DFT results

Within r²SCAN+rVV10, ordered Cu2Cd0.5Zn0.5SnS4 (space group P-42m) is found to have a volume of 20.2 Å³ per atom.

GeSb2Se4 (space group R-3m) (at 1 GPa) was studied in r²SCAN+rVV10, where its volume equals 25.1 Å³ per atom.

LaZnIn (space group P63mc) was studied in DFT-r2SCAN, where its volume equals 25.8 Å³ per atom.

Within DFT-r2SCAN, NaCoGe2O6 (space group C2/m) is found to have a volume of 11.8 Å³ per atom.

Within SevenNet-l3i5 (machine-learned potential), γ′-Ni3Al (space group Pm-3m) (+1.2% biaxial strain in the (110) plane) is found to have a volume of 11.4 Å³ per atom.

GaAlN2 (space group Cm) (+1.5% biaxial strain in the (100) plane) was studied in DFT-PBEsol, where its volume equals 11.2 Å³ per atom.

Within DFT-r2SCAN, the Y-Mg-Ru compound Y6MgRu5 (space group Immm) is found to have a volume of 20.4 Å³ per atom.

GePd6PtTe2 (space group I4mm) was studied in DFT-r2SCAN, where its volume equals 17.0 Å³ per atom.

Within r²SCAN+SOC, Nb2Ru4Mo3 (space group P-3m1) is found to have a volume of 15.5 Å³ per atom.

the Zn-Ga-Al compound Zn3Ga4Al (space group R-3m) was studied in DFT-r2SCAN, where its volume equals 17.4 Å³ per atom.

CuAu-type NiPt (+2.4% biaxial strain in the (100) plane) was studied in PET-OMat-S (machine-learned potential), where its volume equals 13.7 Å³ per atom.

C8H12Cl6CuN4S2 (space group P-1) was studied in r²SCAN+rVV10, where its volume equals 13.3 Å³ per atom.

Au2SiTe5W (space group P-1) was studied in r²SCAN+rVV10, where its volume equals 27.6 Å³ per atom.

Cl5FPu (space group Imm2) was studied in r²SCAN+rVV10, where its volume equals 29.2 Å³ per atom.

Within DFT-r2SCAN, SrFeAsO (space group P4/nmm) is found to have a volume of 20.7 Å³ per atom.

Within DFT-r2SCAN, Y2ScAgC (yttrium scandium silver carbide) (space group P4/mmm) is found to have a volume of 21.7 Å³ per atom.

the V-Pd compound V2Pd (space group Fmmm) was studied in SCAN+rVV10, where its volume equals 13.5 Å³ per atom.

C3H10N2O5 (space group Pna21) was studied in r²SCAN+rVV10, where its volume equals 7.8 Å³ per atom. In the lab, it shows a volume of 8.29 Å³/atom (295 K, diffraction).

Within DFT-r2SCAN, the Sr-Mg-Au compound SrMg11Au (space group C2/m) is found to have a volume of 23.6 Å³ per atom.

Within DFT-PBEsol, In2BiTe (indium bismuth telluride) (space group R-3m) is found to have a volume of 29.4 Å³ per atom.

the Co-Ni-Cu compound Co2NiCu (space group P21/m) (-3% uniaxial strain along [100]) was studied in EAM (force field), where its volume equals 11.1 Å³ per atom.

Within DFT-PBEsol, BaLa2ZnO5 (barium lanthanum zinc oxide) (space group I4/mcm) is found to have a volume of 14.9 Å³ per atom. Experimentally, it has a volume of 15.38 Å³/atom (diffraction).

Within DFT-r2SCAN, the Fe-Co-Pd compound FeCo2Pd3 (space group P4/mmm) is found to have a volume of 13.2 Å³ per atom.

Within r²SCAN+U, a disordered solid solution of Ca2Ni0.75Co0.25WO6 (space group P21/c) is found to have a volume of 11.5 Å³ per atom.